First-principles data

Crystal, Symmetry, Theory, Computed band gap [eV], measured
BaHg2Sn2, I4/mmm, r2SCAN meta-GGA, 0.00, -
TiNb2, P-3m1, DFT (PBE), 0.00, -
TiMo2Al, P4/mmm, r2SCAN meta-GGA, 0.00, -
Sc6RhTe2, P-62m, r2SCAN meta-GGA, 0.00, "band gap = 0 eV (a metal, no gap)"
tetragonal Rb2KScF6, -, r2SCAN meta-GGA, 7.56, -
LuInSe2, R-3m, G0W0 with spin-orbit coupling, 1.26, -
PbTeO3, P21/m, G0W0 with spin-orbit coupling, 3.62, -
ordered MgSn0.5Si0.5O3, R3, HSE06@PBE, 5.09, -
ordered In0.75Ga0.25N, Amm2, DFT (PBEsol), 0.00, -
CsScPb, P4/nmm, HSE06 hybrid DFT, 1.21, -
cubic CdO2, Pa-3, an optimally tuned hybrid with spin-orbit coupling, 3.84, -
Cs2AsF5, I4mm, PBE0, 6.82, -
RbAlW2O8, P-3m1, PBE0, 7.19, -
Al3BN4, Cm, DFT-LDA, 4.18, -
BiInSe2S, R3m, HSE06 hybrid DFT, 1.63, -
ordered Cs0.2Li0.8Cl, Cmmm, DFT (PBE), 5.38, -